{"formula": "BAlP2", "sg": "P-4m2, no. 115", "xc": "PET-OMAD-S (machine-learned potential)", "remark": "without LO-TO splitting", "ω_max(Γ) [cm-1]": 654}
{"formula": "rock salt columbium carbide", "sg": "Fm-3m, no. 225", "case": "at 6 gigapascals", "xc": "PET-OMAD-S (machine-learned potential)", "remark": "without LO-TO splitting", "ω_max(Γ) [cm-1]": 545, "measured": "NbC (Fm-3m) at ambient pressure: zone-centre TO phonon = 17 THz, or 567 cm⁻¹ (zone-centre optical mode, TO and LO not distinguished)"}
{"formula": "trimagnesium diarsenide", "sg": "Pn-3m, no. 224", "case": "+0.8% biaxial strain parallel to (001)", "xc": "PET-OMat-S+D3(BJ) (machine-learned potential)", "remark": "without LO-TO splitting", "ω_max(Γ) [cm-1]": 360}
{"formula": "Cu3Au-type PdCu3", "case": "-0.8% biaxial strain parallel to (001)", "xc": "DFT-r2SCAN", "remark": "without LO-TO splitting", "ω_max(Γ) [cm-1]": 247}
{"formula": "NbTa2", "sg": "P-3m1", "xc": "DFT-PBEsol", "remark": "without LO-TO splitting", "ω_max(Γ) [cm-1]": 171}
{"formula": "epsilon-iron monosilicide", "sg": "P213, no. 198", "case": "at 16 gigapascals", "xc": "PET-OMAD-S (machine-learned potential)", "remark": "without LO-TO splitting", "ω_max(Γ) [cm-1]": 516, "measured": "FeSi (cubic B20, P213) at ambient pressure: highest zone-centre phonon = 436 cm⁻¹ (Raman scattering)"}
{"formula": "LiBaRhF6", "sg": "P312, no. 149", "xc": "DFT-r2SCAN", "remark": "without LO-TO splitting", "ω_max(Γ) [cm-1]": 545}
{"formula": "rock-salt TiN", "sg": "Fm-3m", "xc": "GFN1-xTB (tight binding)", "remark": "without LO-TO splitting", "ω_max(Γ) [cm-1]": 286}